formula	space group	case	theory	remark	ΔH_f [eV/atom]	measured
monoclinic HfGeSi2O8	Pm	-	LAK	doubtful: it includes the strain energy of another functional's geometry	-2.75	-
Fe2NiGaN	P4/mmm	-	DFT-r2SCAN	-	-0.16	-
monoclinic CoRuO3	C2/m	-	r2SCAN+U	-	-0.98	-
monoclinic K2AgUCl8	P2/m	-	r2SCAN+U	-	-1.77	-
orthorhombic GdTe3 (gadolinium tritelluride)	Cmcm	-	optB86b-vdW	-	-0.99	formation enthalpy -385.9 kJ/mol (298 K, EMF of concentration cells against a GdTe electrode)
rutile chromium dioxide	-	-	DFT (LDA)	-	-2.20	formation enthalpy -596.2 kJ/mol (298 K)
monoclinic (H3O)Ti2O3(HF)F3·2H2O	P2_1	spin-restricted	r2SCAN+rVV10	-	-2.02	-
monoclinic NaLiLaScTe4	P2/m	-	DFT-PBEsol	-	-1.25	-
trigonal Ge7Si2C3	P3m1	-	WC	doubtful: it includes the strain energy of another functional's geometry	0.49	-
rhombohedral Sn2S3 (tin sesquisulfide)	R-3m	-	r2SCAN+rVV10	-	-0.45	Sn2S3 (Pnma): formation enthalpy -263.59 kJ/mol (298 K)
monoclinic Ag2AuF6	C2/c	-	DFT-r2SCAN	-	-1.23	-
tetragonal yttrium oxyfluoride	-	-	DFT-HSE06	-	-4.06	YOF (R-3m): formation enthalpy -1235 kJ/mol (powder, 298 K, oxide melt drop solution calorimetry)
tetragonal Mn2Ni5Ge	P4/mmm	-	DFT-r2SCAN	-	-0.25	-
C11H18N8O3	Pmn21	-	r2SCAN+rVV10	-	-0.33	-
monoclinic NaSbBr4	C2	-	r2SCAN+rVV10	-	-1.01	-
rhombohedral IrCo3GeSi3	R3	-	DFT-r2SCAN	-	-0.39	-
rhombohedral ZnSnF6 (zinc hexafluorostannate)	R-3	-	DFT-PBEsol	-	-2.43	-
tetragonal SrMg8Al4	I4/mmm	-	DFT-r2SCAN	-	-0.08	-
Cu2TlAlSeS3	P1	-	SevenNet-l3i5 (machine-learned potential)	-	-0.51	-
Ba3Ti2O7	I4/mmm	-	DFT-r2SCAN	-	-3.34	-
tetragonal Nb2AuSn	I4/mmm	-	DFT-r2SCAN	-	-0.21	-
cubic KTlZn2F6	Fm-3m	-	DFT-r2SCAN	-	-2.60	-
monoclinic CsUO3F	P2_1/m	-	DFT-r2SCAN	-	-3.17	-
tetragonal GaAl2P2As	I-4m2	-	PBEsol+D3(BJ)	-	-0.40	-